Simulation summary

1. Mg₂GeSiN₄ in I4̄: HSE06 calculated E_g (direct) 4.88 eV
2. MgZr₂F₁₀ in C2/c: HSE06 calculated E_g (direct) 8.24 eV, calculated E_g (with SOC) 8.24 eV
3. CoCrF5 in Immm: HSE06 calculated E_g (direct) 4.93 eV
4. AlNSCl3 in P21/c: HSE06 calculated E_g (direct) 3.62 eV, calculated E_g (with SOC) 3.56 eV
5. Na₃HgF₇ in Cm: HSE06 calculated E_g (direct) 1.16 eV
6. BaMn(PO₄)₂ in P3̄: HSE06 calculated E_g (direct) 3.72 eV
7. Al₂O₃ in P6₁: HSE06 calculated E_g (direct) 6.35 eV [lab value: Al2O3 (α, corundum, R-3c): band gap = 8.75 eV]
8. K₃BiCl₆ in P2₁/c: HSEsol calculated E_g (direct) 5.16 eV, calculated E_g (with SOC) 3.94 eV, volumetric mass density 2.87 g cm⁻³, E_hull (compound itself excluded from the hull) 2 meV/atom
9. chalcopyrite CuGaS2 in I-42d: HSE06 calculated E_g (direct) 2.15 eV [lab value: band gap = 2.4 eV (chalcopyrite)]
10. TlCuScBr6 in C2: HSE06 calculated E_g (direct) 1.41 eV, calculated E_g (with SOC) 1.35 eV
11. NaScVF6 in P42nm: HSE06 calculated E_g (direct) 3.76 eV
12. CsCoBr₃ in P6₃/mmc: HSE06 calculated E_g (direct) 2.94 eV
13. K₅CoO₂Te in P4/mmm: HSE06 calculated E_g (direct) 2.23 eV, calculated E_g (with SOC) 2.20 eV
14. NaLi2AsBr6 in R3: HSE06 calculated E_g (direct) 3.91 eV, calculated E_g (with SOC) 3.74 eV, calculated minimum vertical band gap in the presence of SOC 3.74 eV
15. TlBiTe₂ in R3̄m, structure from r2SCAN with the rVV10 vdW correction: G₀W₀@r²SCAN calculated E_g (direct) 0.79 eV
16. Li₅NCl₂ in R3̄m: HSE06 calculated E_g (direct) 3.20 eV, calculated E_g (with SOC) 3.12 eV
17. TlIn(SeO₄)₂ in C2/m: HSE06 calculated E_g (direct) 4.53 eV, calculated E_g (with SOC) 4.23 eV, calculated minimum vertical band gap in the presence of SOC 4.51 eV
18. Ba₂HfO₄ in I4/mmm: GW (G₀W₀@r²SCAN) calculated E_g (direct) 5.53 eV, Z factor at the valence band edge 0.77, renormalisation factor Z at the conduction-band minimum 0.85, calculated E_g (with SOC) 5.32 eV, calculated minimum vertical band gap in the presence of SOC 5.47 eV
19. YO2 in P-1: HSE06 calculated E_g (direct) 2.65 eV
20. CsLaZnTe₃ in Cmcm: HSE06 calculated E_g (direct) 2.29 eV, calculated E_g (with SOC) 2.03 eV, calculated minimum vertical band gap in the presence of SOC 2.06 eV [lab value: band gap = 2.12 eV (orthorhombic, approximate)]
21. LiAgMgF4 in Imma: HSE06 calculated E_g (direct) 4.26 eV, calculated E_g (with SOC) 4.16 eV
22. SrB₂S₄ in I4/m: HSE06 calculated E_g (direct) 3.84 eV, calculated E_g (with SOC) 3.80 eV
23. Y4MgSe7 in Cm: HSE06 calculated E_g (direct) 1.88 eV, calculated E_g (with SOC) 1.32 eV
24. 2-MnP₄: HSE06 calculated E_g (direct) 1.52 eV, calculated E_g (with SOC) 1.52 eV [lab value: MnP4 (monoclinic 8-layer (8L), C2/c): band gap = 0.28 eV (single crystal, thermal gap, twice the resistivity activation energy, resistivity vs temperature)]